Simulation summary

| crystal | symmetry | system | theory | remark | result | measured |
|---|---|---|---|---|---|---|
| SnP2S6 | R3 | - | r2SCAN+rVV10 | - | Pugh's ratio B/G 1.44; longitudinal sound velocity 3.96 km/s; speed of sound (transverse waves) 2.37 km/s; average sound speed v_avg 2.63 km/s; Debye temperature 276 K; minimum lattice thermal conductivity κ_min 0.61 W/(m K) | - |
| brownmillerite barium indate | - | +2.4% uniaxial strain along [100], other dimensions held | r²SCAN | - | minimum optical phonon frequency ω_min at the Γ point (imaginary modes negative) 77.41 cm⁻¹; orientationally averaged electronic relative permittivity εr,∞ 4.186; directionally averaged long-wavelength refractive index 2.046 | - |
| trigonal Al2F9In | P321, #150 | - | r²SCAN | signs depend on the cell's orientation | d11 3.1 pC/N; d14 -1.5 pC/N | - |
| hexagonal AsTiW | P-62m, #189 | - | PBEsol+DMFT | - | theoretical band gap Eg 0.0 eV | - |
| rhombohedral BZO (BaZrO3) | R-3, #148 | - | HSE | - | mean atomic volume 16 Å³ per atom | BaZrO3 (Pm-3m): volume = 14.73 Å³/atom (diffraction) |
| tetragonal CuI2Li | I-42d, #122 | - | r2SCAN+rVV10 shifted to the HSE06 gap | - | long-wavelength refractive index 2.02; high-frequency dielectric constant 4.07; real part of the complex refractive index at 589 nm 2.08; Δn(λ → ∞) 0.010; birefringence at a wavelength of 589 nm 0.012; Abbe number 22 | - |
| hexagonal As4Cu6Sr | P-6m2, #187 | - | r²SCAN | - | magnetic moment 0.0 μB per atom | - |
| monoclinic NaO5VZr | C2/c, #15 | - | r²SCAN | - | mean net atomic charge of Na from Bader analysis 0.91 e; mean net atomic charge of Zr from Bader analysis 2.71 e; mean net atomic charge of V from Bader analysis 2.29 e; mean net atomic charge of O from Bader analysis -1.18 e | - |
| orthorhombic Rh4Y11Zn9 | Cmmm, #65 | - | r²SCAN | - | Rh–Zn nearest-neighbor distance 2.70 Å; Y–Rh nearest-neighbor distance 2.82 Å; first-neighbor distance r(Zn–Zn) 2.91 Å; Y–Zn nearest-neighbor distance 3.02 Å | - |
| orthorhombic Cs2Pt3S4 | Fmmm, #69 | at 300 K | r2SCAN+rVV10 | - | lattice thermal conductivity along the a axis 5.1 W/(m K); κL,b 4.6 W/(m K); lattice thermal conductivity κl in the c direction 0.62 W/(m K) | - |
| tetragonal BaBi2Sc2 | I4/mmm, #139 | - | r2SCAN+rVV10 | - | Sc–Bi nearest-neighbor distance 2.99 Å; Ba–Bi nearest-neighbor distance 3.79 Å | - |
| BeTe1−xSex (x = 0.369) | F-43m, #216 | random solid solution | r²SCAN | - | ΔHf -0.6 eV per atom | - |
| rhombohedral Cu3Mg2Ni | R-3m, #166 | - | r²SCAN | - | rigidity modulus 52.2 GPa; Young's modulus E 136 GPa; ν 0.30; ρ 6.02 g cm⁻³; bulk modulus (K) 112 GPa; AU 0.23 | - |
| cubic PdSnZr | F-43m, #216 | - | r²SCAN | - | average ħω_LO 27 meV | - |
| BaAuZn2Ga | Imm2 | - | r²SCAN | - | maximum ρλ over the transport axes 25.3 ×10⁻¹⁶ Ω m² | - |
| Ti5Re2Mo | Pmm2 | - | HSEsol | - | theoretical band gap Eg 0.0 eV | - |
| NiGa | P213 | - | GGA-PBEsol | - | magnetic moment 0.0 μB per atom | - |
| orthorhombic Al7InO48Ta16 | Fmmm, #69 | - | r²SCAN | - | bulk modulus 252 GPa | - |
| HgCd3S4 | R3m | - | GGA-PBEsol | - | harmonic mean of the directional hole effective masses 0.173 m_e | - |
| La2O2Te(103) (I4/mmm) deposited on LaOF(100) (P4/nmm), coincidence cell 2 | - | - | r2SCAN+rVV10 | - | separation work 0.730 J/m^2; minimum interfacial distance 2.35 Å; dipole-induced potential shift at the interface 1.17 eV | - |
| orthorhombic Nb2Pd5Ru | Pbam, #55 | neutral palladium vacancy (site 2 of 3), 32-atom cell, from the pure elements | HSE | doubtful: it includes the strain energy of another functional's geometry | defect formation enthalpy ΔHf 2.4 eV | - |
| orthorhombic Ca3O7Ti2 | Cmc21, #36 | - | r²SCAN | - | Pugh's ratio B/G 1.99; longitudinal sound velocity 8.27 km/s; speed of sound (transverse waves) 4.54 km/s; average sound speed v_avg 5.06 km/s; Debye temperature 660 K; minimum lattice thermal conductivity κ_min 1.9 W/(m K) | - |
| Na3SbO3 | I-43m | - | r²SCAN | - | high-frequency dielectric constant 3.23; ionic dielectric constant 3.28; refraction index 1.80; n_max − n_min 0.000; electronic zero-frequency reflectivity R(0) 0.081; αe 10.8 Å³ per formula unit | - |
| BaGaB4O8(OH)·H2O | P-1 | - | r2SCAN shifted to the HSE06 gap | - | long-wavelength refractive index 1.60; high-frequency dielectric constant 2.56; real part of the complex refractive index at 589 nm 1.61; Δn(λ → ∞) 0.062; birefringence at a wavelength of 589 nm 0.064; Abbe number 75 | - |
| tetragonal CuHfTi | P4/nmm, #129 | (110) slab, 4.3 Å film | GGA-PBEsol | - | theoretical band gap Eg 0.0 eV | - |
| Ag2CuAsS4 | I-4 | - | r2SCAN + SOC | The undoped crystal's own electrons and holes change the coefficient by 10 μV/K or more up to 10¹⁸ per cm³ at 600 K and up to 10¹⁹ at 900 K, and the second set's often at heavier doping and lower temperature too. Those values, of which some even have their sign reversed, hang on the gap, and on giving electrons and holes the same relaxation time. r2SCAN usually makes a gap too narrow. HSE06 gives these bands a gap of 1.34 eV | thermoelectric power of the undoped crystal parallel to the a axis at 300 K -654 μV/K; thermoelectric power of the undoped crystal parallel to the a axis at 600 K -291 μV/K; thermoelectric power of the undoped crystal parallel to the a axis at 900 K -184 μV/K; intrinsic Scc(300 K) -677 μV/K; intrinsic Scc(600 K) -307 μV/K; intrinsic Scc(900 K) -163 μV/K | - |
| rhombohedral La2MgO6Ru | R-3, #148 | - | r²SCAN | - | Pugh's ratio B/G 2.25; longitudinal sound velocity 6.26 km/s; speed of sound (transverse waves) 3.30 km/s; average sound speed v_avg 3.69 km/s; Debye temperature 477 K; minimum lattice thermal conductivity κ_min 1.3 W/(m K) | - |
| triclinic Cl8Cu2MnTl | P-1, #2 | - | r2SCAN+U+rVV10 | - | energy separation to the next valence band of the same spin 0.09 eV | - |
| monoclinic Ag2Cl5In | Cm, #8 | - | r2SCAN+rVV10 | - | average electron effective mass 0.45 m_e | - |
| I41md TaP(101) on Pnnm Bi2O2S(110) | - | - | r2SCAN+rVV10 | - | minimum interfacial distance 1.85 Å; dipole-induced potential shift at the interface 0.834 eV | - |
| monoclinic AcLaO4 | Cm, #8 | - | r²SCAN | - | rigidity modulus 49.7 GPa; Young's modulus E 131 GPa; ν 0.32; ρ 7.27 g cm⁻³; bulk modulus (K) 119 GPa; AU 0.30 | - |
| tetragonal CoFeP2Sc | I-4m2, #119 | - | r²SCAN | - | volume-normalized absorption cross section of a small nanosphere in water (400–700 nm) 15 μm²/μm³; volume-normalized absorption cross section of a small nanosphere in water (700–1350 nm) 6.4 μm²/μm³ | - |